Experimental results

## ZrAlCu2 (Fm-3m, Z = 4)
Experimental results
volume of the conventional unit cell: 240.2 Å³, or 15.01 Å³ per atom

## LaRhC2 (tetragonal CeRhC2-type, P41, 16 atoms per cell, powder XRD)
Experimental results
volume of the conventional unit cell: 241.6 Å³, or 15.10 Å³ per atom

## SrTe (Fm-3m, 8 atoms per cell, powder, X-ray diffraction)
Experimental results
volume of the conventional unit cell: 295.3 Å³, or 36.91 Å³ per atom

## V2Co2Se2O11 (P21/m, 34 atoms per cell, 292 K, diffraction)
Experimental results
volume of the conventional unit cell: 442.6 Å³, or 13.02 Å³ per atom